crystal	symmetry	case	method	remark	result	expt.
tetragonal ScHf2Ti5N8	I4/mmm	-	r²SCAN, for the best-conducting or the mean polarisation	-	energy of the first plasmon for the polarisation of highest conductivity or averaged over polarisations 2.67 eV	-
tetragonal ordered MgTe0.25Se0.75	I-42m	-	HSEsol	-	calculated bandgap energy 3.21 eV	-
B2NP	I-42d	+1.5% biaxial strain in the (110) plane	rVV10	-	electron effective mass 0.36 m_e	-
kuramite Cu3SnS4	-	-	r²SCAN	-	volume per atom 19.2 Å3/atom	-
orthorhombic MnCo2H3	Cmmm	-	r²SCAN	-	volume per atom 6.7 Å3/atom	-
alpha-MoB2	P6/mmm	at 8 GPa	GGA-PBEsol	-	volume per atom 8.4 Å3/atom	MoB2 (P6/mmm) at ambient pressure: volume 8.36 Å³/atom (diffraction)
hexagonal Zr6CdPb	P-6m2	-	r²SCAN	-	magnetic moment 0.00 μ_B/atom	-
tetragonal TaTiNbN3	I4mm	-	vdW-DF-cx	doubtful: it includes the strain energy of another functional's geometry	formation energy per atom -1.65 eV per atom	-
KLaS2	R-3m	-	LDA	-	lowest ω_opt(Γ) (< 0 if imaginary) 103.9 cm^-1	-
monoclinic KPt5(CN)11	C2	-	r²SCAN	-	volumetric mass density 4.11 g/cm^3; energy relative to competing phases 180 meV atom⁻¹; cohesive energy 5.80 eV per atom	-
orthorhombic CaHf2O5	Cmcm	-	GGA-PBE	-	magnetic moment 0.00 μ_B/atom	-
tetragonal Rb2FeF6	I4/mmm	-	GGA-PBE	-	calculated bandgap energy 0.18 eV	-
Li3NiGa2	Imm2	-	r²SCAN	-	volumetric mass density 4.61 g/cm^3; energy relative to competing phases 28 meV atom⁻¹; cohesive energy 2.82 eV per atom; electronic DOS g(EF) 0.34 per eV per atom	-
Bi5Br9F6	P31m	-	GGA-PBE	-	volume per atom 29.0 Å3/atom	-
monoclinic Ru3Rh3Ge8	C2	-	a sum over the Fermi surface (r²SCAN on LDA's structure, without spin-orbit coupling)	-	mean plasma energy ħω_p 2.00 eV; lowest Drude plasma frequency in any crystal direction 1.73 eV; ħω_p (largest principal component) 2.32 eV; r.m.s. velocity on the Fermi surface 2.38 10⁵ m/s; resistivity–MFP product 31.6 10⁻¹⁶ Ω m²; best-axis ρλ product 25.6 10⁻¹⁶ Ω m²	-
monoclinic AgAl3Te5	C2	-	HSE	-	calculated direct band gap 2.43 eV	-
tetragonal RuPd2NiGe2	P-4m2	Mn_Ru center, site fraction 1/4	GGA-PBE	-	a-axis length 3.691 Å; c-axis lattice parameter 6.487 Å; average bond length at the dopant site (8 nearest neighbors) 2.524 Å; relative change in volume per atom -0.236 %	-
tetragonal CdZn2Se3	I-4m2	-	GGA-PBEsol	without LO-TO splitting	ω_max(Γ) 220 cm^-1	-
tetragonal ZnInAlTe4	I-4	-	r²SCAN+rVV10	-	formation energy per atom -0.51 eV per atom	-
tetragonal W2Mo	I4/mmm	-	GGA-PBE	without LO-TO splitting	ω_max(Γ) 243 cm^-1	-
cubic Ba2ZnTeO6	Fm-3m	-	r²SCAN	-	r2SCAN-calculated ε_inf 4.28	-
tetragonal TiWRhCu	P4mm	-	GGA-PBEsol	-	basal-plane ρλ 10.59 10⁻¹⁶ Ω m²; ρλ along the c-axis 18.53 10⁻¹⁶ Ω m²	-
hexagonal SnO2	P6_3mc	isolated sheet, 1-layer slab	r²SCAN+D3(BJ)	-	energy of cleavage 0.38 J/m²	-
cubic Mn3GaC	Pm-3m	-	r²SCAN, from the Fermi surface	-	mean plasma energy ħω_p 2.30 eV	-